Calculated properties

| crystal | symmetry | case | functional | remark | result | experimental value |
|---|---|---|---|---|---|---|
| CSi | P3m1, no. 156 | As$_{Si}$, 1b site at fractional coordinates 1/3, 2/3, 0.6, optimal growth conditions for forming this defect | r2SCAN with HSE06 band edges | - | formation energy (E$_F$ = E$_g$/2) 1.40 eV | - |
| La8Cu2Zn | C2/m | - | r2SCAN meta-GGA | metallic, and in good metals electrons carry most of the heat | ratio of bulk to shear moduli (K/G) 2.16; speed of longitudinal sound waves 2.89 km/s; transverse sound velocity 1.54 km/s; average speed of sound 1.72 km/s; Debye temperature T$_D$ 165 K; minimum lattice contribution to the thermal conductivity 0.34 W/(m K) | - |
| YMn3(BO3)4 | R3 | - | r2SCAN+U | - | nearest-neighbour bond length d(B–O) 1.35 angstrom; nearest-neighbour bond length d(Mn–O) 1.91 angstrom; nearest-neighbour bond length d(Y–O) 2.29 angstrom | - |
| LaOS | Cmce, no. 64 | -3.6% isotropic strain within the (010) plane | PBE0@PBE | - | calculated electronic band gap 3.5 eV | LaOS (Cmce): optical gap 2.56 eV (the onset of absorption within the sulphur pairs, at an unstated temperature, by diffuse reflectance, on a powder) |
| CuO$_6$RhTe | P$\bar{3}$1c, no. 163 | - | r2SCAN meta-GGA | - | formation energy -0.9 eV atom⁻¹ | - |
| KPbLaBr6 | P-31c | - | r2SCAN+rVV10 | - | shear elastic modulus 4.7 GPa; Young's modulus E 12.9 GPa; Poisson's ratio (μ) 0.36; D$_{calc}$ 4.16 g/cm^3; B 14.5 GPa; Ranganathan–Ostoja-Starzewski anisotropy index 1.2 | - |
| Fe2Ni3 | C2/m | - | r2SCAN meta-GGA | - | density of states at the Fermi energy 0.66 per eV per atom | - |
| Ca$_{24}$O$_{32}$PdSn$_3$ | P4mm, no. 99 | (001) slab | r2SCAN meta-GGA | may be polar | surface formation energy 0.7 J/m^2 | - |
| PdAu8In2 | C2/m | - | r2SCAN meta-GGA | - | mean Bader charge on palladium atoms 0.06 e; mean Bader charge on gold atoms -0.22 e; mean Bader charge on indium atoms 0.86 e | - |
| La2Bi2Ti3O12 | I4/mmm | - | HSE06 hybrid DFT | - | calculated minimum direct band gap 3.82 eV | - |
| AlPtZr | Pnma, no. 62 | - | r2SCAN meta-GGA | - | N(E$_F$) with SOC 0.51 per eV per atom; cohesive energy including spin-orbit coupling 5.91 eV atom⁻¹ | - |
| CuSb$_3$Zr$_2$ | P$\bar{4}$m2, no. 115 | - | r2SCAN meta-GGA | - | real part of the dielectric constant at a wavelength of 633 nm 2.0; ε″(633 nm) 14 | - |